Calculated properties

r²SCAN predicts that tetragonal ordered GaP0.75Sb0.25 (No. 121) has an average volume per atom of 22 A^3/atom.
r²SCAN gives tetragonal Pt4CuAu (No. 123) an average volume per atom of 15 A^3/atom.
OFR2 gives tetragonal Zn3As2 (No. 137) an average volume per atom of 20 A^3/atom. Experiment gives it a volume of 20.33 Å³/atom (diffraction).
r2SCAN+U gives orthorhombic La4Ni3O10 (No. 64) an average volume per atom of 12 A^3/atom. When it is measured, the volume is 12.16 Å³/atom (diffraction).
r2SCAN+rVV10 predicts that monoclinic RhTc2O8 (No. 12) has an average volume per atom of 13 A^3/atom.
r²SCAN gives monoclinic Mg4Pd2Sn5 (No. 10) an average volume per atom of 22 A^3/atom.
r2SCAN+rVV10 predicts that orthorhombic K2BaCdP2 (No. 26) has an average volume per atom of 28 A^3/atom.
GGA-PBEsol predicts that rhombohedral Ti2Te3 (No. 148) (-3% (10-10) biaxial strain) has an average volume per atom of 23 A^3/atom.
r2SCAN+U gives triclinic CsNaFe9(PO4)6F2 (No. 2) an average volume per atom of 12 A^3/atom.
PET-MAD-S 1.6 (machine-learned potential) predicts that rhombohedral Rb4BeAsP (No. 160) has an average volume per atom of 37 A^3/atom.
r²SCAN gives tetragonal Mg2Hf2Zr (No. 139) an average volume per atom of 22 A^3/atom.
r²SCAN predicts that Zr2Mn2Ge2C (I4/mmm) has an average volume per atom of 15 A^3/atom.
r2SCAN+rVV10 predicts that monoclinic GeBPO5 (No. 14) has an average volume per atom of 12 A^3/atom.
r²SCAN gives LaPdO3 (Pnma) an average volume per atom of 13 A^3/atom. When it is measured, the volume is 12.86 Å³/atom (diffraction).
HSEsol gives fluorite-type LaH2 (Fm-3m) an average volume per atom of 15 A^3/atom. Experiment gives it a volume of 15.09 Å³/atom (diffraction).
r²SCAN predicts that tetragonal TaNbNi3 (No. 99) has an average volume per atom of 14 A^3/atom.
r2SCAN+rVV10 gives tetragonal AgZnGaSe3 (No. 122) an average volume per atom of 24 A^3/atom.
r²SCAN gives CsTa(PO4)2 (C2/m) an average volume per atom of 17 A^3/atom.
HSE gives cubic TiVRhGa (No. 216) an average volume per atom of 14 A^3/atom.
MS1 predicts that orthorhombic CoSi (No. 62) has an average volume per atom of 11 A^3/atom.
r²SCAN gives Ta2Pd9Ga (P4/mmm) an average volume per atom of 15 A^3/atom.
r²SCAN gives monoclinic Mg2Pd2Zn3 (No. 12) an average volume per atom of 16 A^3/atom.
r2SCAN+U gives rhombohedral NaBaTi5OsO14 (No. 160) an average volume per atom of 11 A^3/atom.
r2SCAN+rVV10 predicts that Fe2Se3S (Pmn21) has an average volume per atom of 16 A^3/atom.
r2SCAN+rVV10 predicts that LiZnN (F-43m) has an average volume per atom of 10 A^3/atom. When it is measured, the volume is 9.67 Å³/atom (diffraction).
r2SCAN+D3(BJ) predicts that orthorhombic Ba2Bi3 (No. 71) (+1% (001) biaxial strain) has an average volume per atom of 39 A^3/atom. As measured, unstrained Ba2Bi3 (Immm) has a volume of 38.43 Å³/atom (293 K, diffraction).
GGA-PBEsol predicts that tetragonal ZrTiPd (No. 129) (-0.8% (001) biaxial strain) has an average volume per atom of 17 A^3/atom.
PET-MAD-S 1.6+D3(BJ) (machine-learned potential) gives KrF3 (P21/c) (at 1 GPa) an average volume per atom of 16 A^3/atom.
r²SCAN predicts that trigonal Ti4Al2CO (No. 164) has an average volume per atom of 13 A^3/atom.
PET-OMat-S (machine-learned potential) predicts that monoclinic Sn5Si4C3 (No. 6) has an average volume per atom of 21 A^3/atom.
r²SCAN gives monoclinic Ce2TiWN6 (No. 14) an average volume per atom of 12 A^3/atom.
HSE gives tetragonal InTaO4 (No. 88) an average volume per atom of 11 A^3/atom. In experiments on InTaO4 (P2/c), the volume is 11.98 Å³/atom (diffraction).